Calculated properties

pyrite-type platinum diarsenide; r²SCAN; density 10.56 g/cm3; cohesive energy 4.40 eV per atom [experiment: density 10.58 g/cm³ (pyrite)]
K2VF6 in C2/m, No. 12; r²SCAN+U; density 3.17 g/cm3; signed distance to the hull of all other phases (positive above) -83 meV per atom
hexagonal close-packed silver; PBEsol; min. optical phonon freq. at Γ (imag. as negative) 68.73 cm^-1; basal-plane resistivity due to electron-phonon scattering at 300 K 1.924 μΩ cm; phonon-induced electrical resistivity in the c direction at 300 K 1.901 μΩ cm; electron-phonon coupling parameter 0.140; electronic mean free path at T = 300 K 45.37 nm [experiment: Ag (Fm-3m): resistivity 1.59 μΩ cm (bulk), electron–phonon coupling constant 0.1 (empirical, from tunnelling, Tc and specific heat); Ag (cubic, Fm-3m): resistivity 1.59 μΩ cm (293 K)]
GaBAs2 in R3m, No. 160, +3% uniaxial strain along [0001]; PET-OMat-S (machine-learned potential); volume 19.0 Å^3/atom
YbAg5 in P63mc, No. 186; r²SCAN; enthalpy of formation -0.16 eV per atom
HBO2 in P212121; HSE06; theoretical minimum direct band gap 8.82 eV
zinc-blende SnGe, +3% biaxial strain in the (001) plane; LDA; theoretical band gap 0.00 eV
Sc2HfFe6 in Imma, No. 74; r²SCAN; density 7.67 g/cm3; signed distance to the hull of all other phases (positive above) -2 meV per atom; cohesive energy 4.92 eV per atom; total density of states (TDOS) at EF 0.23 per eV per atom
LiAl2 in Fd-3m, No. 227; r²SCAN; density 1.84 g/cm3; signed distance to the hull of all other phases (positive above) 94 meV per atom; cohesive energy 2.96 eV per atom; total density of states (TDOS) at EF 0.37 per eV per atom
RaCu in R-3m; optB86b-vdW; enthalpy of formation -0.02 eV per atom
Rb2GeCl4 in I4/mmm; HSE06; theoretical minimum direct band gap 2.12 eV
NiBi6Br in C2/m, No. 12, no spin; r²SCAN+rVV10; density 9.28 g/cm3; cohesive energy 2.80 eV per atom; total density of states (TDOS) at EF 0.26 per eV per atom
EuB2O3F2 in P31m; the Hubbard-I limit (on PBEsol, with multiplets scaled to measurement); f-ion valence in the Hubbard-I approximation 2
BaIn2As2 in P63/mmc; r²SCAN+rVV10; net magnetic moment μ 0.00 μ_B/atom
beryllium (Be) in P63/mmc, No. 194; AM05; volume 7.9 Å^3/atom [experiment: volume 8.11 Å³/atom (diffraction)]
YAlN2 in P3m1, No. 156; PET-OMat-S+D3(BJ) (machine-learned potential); bulk modulus B 125 GPa